First-principles data

compound & space group & theory & result & experiment \\
\hline
YAg6Al6 & Immm & r2SCAN & shear modulus 46.4 GPa; elastic modulus 120 GPa; Poisson's ratio ν 0.30; mass per unit volume 6.62 g/cm³; incompressibility K 98.9 GPa; universal anisotropy 0.27 & - \\
AgCo2F12 & P-1 & r2SCAN+U+rVV10 & shear modulus 18.9 GPa; elastic modulus 46.6 GPa; Poisson's ratio ν 0.23; mass per unit volume 4.16 g/cm³; incompressibility K 28.3 GPa; universal anisotropy 0.73 & - \\
aktashite (Cu6Hg3As4S12) & - & r2SCAN & shear modulus 24.0 GPa; elastic modulus 63.7 GPa; Poisson's ratio ν 0.33; mass per unit volume 5.41 g/cm³; incompressibility K 61.2 GPa; universal anisotropy 0.83 & density = 5.5 g/cm³ (aktashite, experimental density) \\
Li2LuSiN3 & C2/m & r2SCAN & shear modulus 78 GPa; elastic modulus 182 GPa & - \\
CaLaAg3 & Cmcm & r2SCAN & shear modulus 14.9 GPa; elastic modulus 40.6 GPa; Poisson's ratio ν 0.36; mass per unit volume 6.50 g/cm³; incompressibility K 46.3 GPa; universal anisotropy 0.37 & - \\
LaMg2InGe & I4mm & r2SCAN & shear modulus 32.5 GPa; elastic modulus 81.8 GPa; Poisson's ratio ν 0.26; mass per unit volume 5.10 g/cm³; incompressibility K 56.8 GPa; universal anisotropy 0.25 & - \\
Ti2SnO6 & P-31m & r2SCAN & shear modulus 119 GPa; elastic modulus 303 GPa; Poisson's ratio ν 0.27; mass per unit volume 5.33 g/cm³; incompressibility K 219 GPa; universal anisotropy 0.16 & - \\
Gd3ScO6 & Ia-3 & r2SCAN & shear modulus 63 GPa; elastic modulus 164 GPa & - \\
orthorhombic arsenic & - & r2SCAN+rVV10 & shear modulus 18.2 GPa; elastic modulus 45.9 GPa; Poisson's ratio ν 0.26; mass per unit volume 5.29 g/cm³; incompressibility K 26.4 GPa; universal anisotropy 5.2 & density = 5.577 g/cm³ (arsenolamprite, X-ray density); As (R-3m): Young's modulus = 39 GPa, bulk modulus = 41.2 GPa (single crystal, single-crystal X-ray diffraction in helium at room temperature) \\
Ti6BiN & R-3m & r2SCAN & shear modulus 71.8 GPa; elastic modulus 183 GPa; Poisson's ratio ν 0.27; mass per unit volume 6.45 g/cm³; incompressibility K 135 GPa; universal anisotropy 0.04 & - \\
Cs3Au7In10 & P-3m1 & r2SCAN & shear modulus 14 GPa; elastic modulus 36 GPa & - \\
Ti6CrFe14AlSi6 & R-3 & r2SCAN & shear modulus 168 GPa; elastic modulus 412 GPa & - \\